We ran r²SCAN on orthorhombic Mg1 Pt2 Sc3 (#26) and found that its DOS at the Fermi level is 0.93 per eV per atom.

We ran GGA-PBEsol on chalcopyrite LiInTe2 (I-42d) and found that its lowest zone-centre optic mode frequency (negative when imaginary) is 38.75 1/cm, its ε_∞ (isotropic average) is 7.348 and its orientationally averaged refractive index in the long-wavelength limit is 2.711.

When monoclinic As1 La4 Sb1 Se2 (#10) is calculated with r2SCAN+rVV10, the R(450 nm) is 28 %, the R(550 nm) is 29 %, the R(633 nm) is 24 % and the R(650 nm) is 23 %.

In the lab, Cu1 La1 Si1 (P63/mmc) shows a volume of 21.41 Å³/atom (diffraction). We ran r²SCAN on hexagonal Cu1 La1 Si1 (#194) and found that its volume is 21.5 Å3/atom.

We ran r2SCAN+rVV10 on monoclinic As1 Ba2 Cu1 O1 (#11) and found that its stiffness matrix element C44 is 34.6 GPa, its stiffness matrix element C55 is 27.0 GPa, its stiffness matrix element C66 is 26.2 GPa, its stiffness matrix element C15 is 1.7 GPa, its stiffness matrix element C25 is 0.2 GPa and its stiffness matrix element C35 is 4.1 GPa.

When rhombohedral Li2 O3 Re1 (#167) is calculated with r²SCAN, the electron DOS effective mass is 3.4 mₑ, the 300 K effective density of conduction-band states N_C is 1.6e+20 cm^-3, the energy of the next same-spin conduction band above the lowest conduction band is 0.37 eV, the effective mass of holes is 1.6 mₑ, the m_dh* is 10 mₑ and the effective density of states in the valence band at 300 K is 8.3e+20 cm^-3.

When Ti-site Nb in monoclinic Hf1 O4 Ti1 (#13) is calculated with r2SCAN with HSE06 band edges (remark: further charges may be stable), the PL FWHM (300 K, hole capture, initial charge 0) is 0.64 eV.

When monoclinic Np2 Pa1 Rb2 Se6 (#12) is calculated with HSE, the calculated energy band gap is 1.81 eV.

We ran r2SCAN+U+rVV10 shifted to the HSE06 gap on MnO2 (R-3m) and found that its absorption threshold for vertical transitions at α = 1 μm⁻¹ is 3.47 eV, its calculated excess of the optical onset over the energy gap is 0.17 eV, its absorption threshold for vertical transitions at α = 10 μm⁻¹ is 3.80 eV, its α_dir(589 nm) is 0.00 per μm and its η_max of an ideal 0.5 μm thick solar cell (direct transitions only) is 1.3 %.

Experimentally, Si1 Zr2 (I4/mcm) has a = 6.568 Å (CuAl2 type) and a density of 6 g/cm³ (C16). When tetragonal Si1 Zr2 (#140) is calculated with r²SCAN, the cell length a is 6.628 angstrom, the unit-cell edge length c is 5.298 angstrom, the density ρ is 6.008 g/cc and the average distance from each atom to its closest neighbor is 2.768 angstrom.

As measured, Ti(HPO4)2·H2O (P21/c) has a volume of 10.18 Å³/atom (diffraction). We ran r2SCAN+rVV10 on α-Ti(HPO4)2·H2O and found that its volume is 9.8 Å3/atom.

When orthorhombic SiP2 (Pnma) is calculated with r2SCAN+rVV10, the root-mean-square displacement of Si along one axis at 0 K is 0.050 angstrom and the root-mean-square displacement of P along one axis at 0 K is 0.052 angstrom.